BrClCu [Cm, no. 8] by r2SCAN+rVV10 => formation energy -0.61 eV/atom
GdRb2Se4Y [P-3m1, no. 164] by r2SCAN+rVV10 => formation energy -2.02 eV/atom
CH3N3O2Se [P-1, no. 2] by LDA (remark: doubtful: it includes the strain energy of another functional's geometry) => formation energy -0.10 eV/atom
Ca3O6S [Cmc2_1, no. 36] by r2SCAN => formation energy -2.60 eV/atom
ordered Mg0.5Zn2.5Au [Immm, no. 71] by r2SCAN => formation energy -0.16 eV/atom
Gd2O14S2Te2Zn [P-1, no. 2] by r2SCAN => formation energy -2.05 eV/atom
Mg8Sc3 [R-3m, no. 166] by r2SCAN => formation energy -0.02 eV/atom
Cs3Rb3AlF8 [R-3m] by r2SCAN => formation energy -3.01 eV/atom
niobium gallium carbide MAX phase [P6_3/mmc, no. 194] by r2SCAN => formation energy -0.60 eV/atom
ordered Hg0.5Zn0.5SnSb2 [I-4, no. 82] by r2SCAN => formation energy -0.04 eV/atom
Hf2PSc [Cmcm, no. 63] by r2SCAN => formation energy -0.83 eV/atom
Na2LiAg3C6 [R32] by HSE06 => formation energy 0.38 eV/atom
CH10BN3 [I4_1/amd, no. 141] by r2SCAN+rVV10 => formation energy -0.22 eV/atom
CaSe2Sn [P4/mmm, no. 123] by r2SCAN+rVV10 => formation energy -1.38 eV/atom
GaPdSrZn2 [Imm2, no. 44] by r2SCAN => formation energy -0.48 eV/atom
MnMoTi [Imma, no. 74] by LDA (remark: doubtful: it includes the strain energy of another functional's geometry) => formation energy -0.03 eV/atom
Co3Ni [Pmma] by r2SCAN => formation energy 0.00 eV/atom
La3RhBi [Cmcm] by r2SCAN+rVV10 => formation energy -0.84 eV/atom
Zn2Pt3 [R-3m] by r2SCAN => formation energy -0.20 eV/atom
AlLaO5Zr [P2_1/c, no. 14] by r2SCAN => formation energy -3.60 eV/atom
ZrCl4 (zirconium(IV) chloride) [P2_12_12, no. 18] by r2SCAN+rVV10 => formation energy -2.15 eV/atom; vs measured: ZrCl4 (monoclinic, P2/c): formation enthalpy = -979.8 kJ/mol (298 K)
Al2C2V3W [P3m1, no. 156] by r2SCAN => formation energy -0.46 eV/atom
AlHfRh2 [P4/mmm, no. 123] by r2SCAN => formation energy -1.01 eV/atom
paraelectric barium monoaluminate by r2SCAN => formation energy -3.32 eV/atom; vs measured: BaAl2O4 (P63): formation enthalpy = -2327.6 kJ/mol (298 K)
ordered Fe2Ga2Si0.5Ge0.5 [C2/m, no. 12] by HSE06 (remark: not the ground state) => formation energy -0.01 eV/atom
Cd7Cu16FeS16Sn8Te16 [Fmm2, no. 42] by r2SCAN+rVV10 => formation energy -0.33 eV/atom
In2O3 (indium sesquioxide) [Pnma, no. 62] by r2SCAN => formation energy -1.63 eV/atom; vs measured: In2O3 (cubic, Ia-3): formation enthalpy = -925.79 kJ/mol (298.15 K)
BiCo2O6Sb [R-3, no. 148] by r2SCAN => formation energy -1.29 eV/atom
Na4NpO5 [I4/m, no. 87] by r2SCAN+rVV10 => formation energy -2.46 eV/atom; vs measured: formation enthalpy = -2300 kJ/mol (298.15 K, solution calorimetry)
AgPdRhZr [Pmmm, no. 47] by LDA (remark: doubtful: it includes the strain energy of another functional's geometry) => formation energy -0.60 eV/atom
Ba3Ga2O9W [P-3m1, no. 164] by PBEsol => formation energy -2.53 eV/atom
Cu2RuSc [P4/mmm, no. 123] by r2SCAN => formation energy -0.20 eV/atom